Calculated properties

Within r2SCAN+SOC, MnCo6As4 in P-6m2 is found to have a spin magnetization μ₀M of 0.63 T. Within r²SCAN, YCrSb3 in Pbcm is found to have a N(EF) of 0.39 per eV per atom. As measured, S (Fddd) has a cohesive energy of 277 kJ/mol (sublimation energy) and a density of 2.06 g/cm³ (specific gravity). S in P3121 was studied in r2SCAN+rVV10, where its formation energy relative to the convex hull equals 42 meV per atom, its E_coh per atom equals 3.03 eV per atom and its volumetric mass density equals 2.15 g cm⁻³. Within r²SCAN, Sc₂Pt₄InSi in Amm2 is found to have an unscreened Drude plasma energy of 3.25 eV, a smallest principal Drude plasma energy ħω_p of 2.21 eV, an energy of the lowest-lying plasmon of 12.74 eV, a total solar absorptance of an opaque surface of 48 %, a luminous transmittance of a 10 nm thick film of 26 % and a width of the hyperbolic frequency range of 0.25 eV. Within r2SCAN+D3(BJ), bismuth diselenide in R-3m is found to have a ΔHf of -0.2 eV per atom. Within r2SCAN+rVV10, rock-salt barium selenide is found to have an rms atomic displacement of barium per Cartesian direction at 298 K of 0.104 Å and an rms atomic displacement of selenium per Cartesian direction at 298 K of 0.108 Å. Within r2SCAN+SOC, bismuth metaphosphate in P2₁/c is found to have a magnitude of the valence-band spin splitting of 0.00 meV, a k-linear spin-splitting coefficient of the valence band of 0.00 eV Å, a conduction-electron spin splitting of 0.00 meV and a spin-splitting coefficient αCB of 0.00 eV Å. Within LDA, an As-on-Se substitution (site 3 of 7) in ordered In₀.₂₅Ga₀.₇₅Se₀.₈₇₅S₀.₁₂₅ in P3m1 (1 out of 21) (remark: doubtful) is found to have a M_tot per cell of 0.001 Bohr magnetons and a largest local spin magnetic moment μ_spin of 0.000 Bohr magnetons. Within r2SCAN with HSE06 band edges, a La-on-Hg substitution in ordered Mg₀.₅Hg₀.₅O in R-3m (remark: further charges may be stable) is found to have an E(2+/+) - E_VBM of 0.23 eV and an E_CBM - E(2+/+) of 2.98 eV. Zr₃Fe₄Ge₂Si₂ in Immm was studied in HSE, where its calculated band gap equals 0.0 eV. Ti₂Ni₂Pd in P4/mbm was studied in r²SCAN, where its absorptive part of the interband relative permittivity at 3 eV equals 24 and its absorptive part of the interband relative permittivity at 5 eV equals 8.8. In experiments on TmRhSn (P-62m), the volume is 20.17 Å³/atom (diffraction). TmRhSn in P-62m was studied in r²SCAN, where its cell volume per atom equals 20 Å³/atom. Pt₉AuAl₂ in P4/mmm was studied in r²SCAN, where its B0 equals 241 GPa. Within WC, MoRh₈ in I4/mmm ((001)-plane biaxial strain: -1%) is found to have a mean density of states in a window of roughly ±0.2 eV centred on EF of 1.010 states/eV per atom. Within r²SCAN, FeNi6Pd in P-6m2 is found to have a spontaneous magnetization of 1.02 T and a P(EF) of -76 %. Within r²SCAN, La₂Ag₅Al₃ in P-4m2 is found to have a 3p-projected electron count per Al site in the occupied bands of 2.3 and a mean energy of the filled aluminum 3p states measured from the Fermi level of -2.75 eV. Within r²SCAN, Y₅CSe₄ in I4/m is found to have a ΔHf of -1.8 eV per atom. A Te-on-As substitution in Ca₄As₃ in Pbam (at (0.14, 0.86, 0), Wyckoff 4g, synthesis conditions most conducive to this defect) was studied in r2SCAN+rVV10 with HSE06 band edges (remark: further charges may be stable), where its formation energy with the Fermi level at midgap equals 0.12 eV. lithium niobite in R3m was studied in r2SCAN+SOC, where its r²SCAN bandgap including SOC equals 1.82 eV. Within r2SCAN+rVV10, C₁₂H₂₂ClNO₄ in P2₁ is found to have a C46 of -0.6 GPa. Within r²SCAN, NbBe₁₂ in I4/mmm is found to have a C11 of 388 GPa, a C12 of -14.8 GPa, a C13 of 58.5 GPa, a C33 of 261 GPa, a C44 of 157 GPa and a C66 of 133 GPa. Ca₂PtZn₅ in Cmcm was studied in r²SCAN, where its ΔHf equals -0.4 eV per atom. Within r²SCAN, Y3AlO6 in R-3 (at 600 K) is found to have an intragrain lattice thermal conductivity along a for a grain size of 100 nm of 3.7 W/m-K, a κL ∥ b (within one 100 nm grain) of 3.7 W/m-K and a lattice thermal conductivity along the c axis within a single 100 nm grain of 3.1 W/m-K. Within r2SCAN+U, Pr2CoTiO6 in P21/c (remark: 4f levels left out; 4f moments left out) is found to have a ∂Eg/∂p of -14.0 meV/GPa, a calculated band gap volume deformation potential of 2.38 eV, a calculated volume deformation potential of the minimum direct band gap of 2.63 eV, a d ln M/d ln V of 0.02 and a B of 170 GPa.